Ca$_{3}$Ge$_{5}$ (space group P$\bar{6}$2m); r²SCAN; nearest neighbours (Ge–Ge): 2.50 Å; nearest neighbours (Ca–Ge): 3.15 Å
3R-ScAgO$_{2}$; AK13; hole mass (harmonic mean over directions): 0.854 m_e
tetrataenite (FeNi); LDA+SOC; net magnetic moment: 1.58 μB/atom; vs experiment: Fe0.5Ni0.5 (alloy, Fm-3m): saturation moment per atom = 1.69 μB (experimental value quoted from Swartzendruber et al.)
VTiAlO$_{6}$ (space group P4$_{2}$nm); r2SCAN + spin-orbit coupling; valence spin splitting: 0.00 meV; conduction spin splitting: 3 meV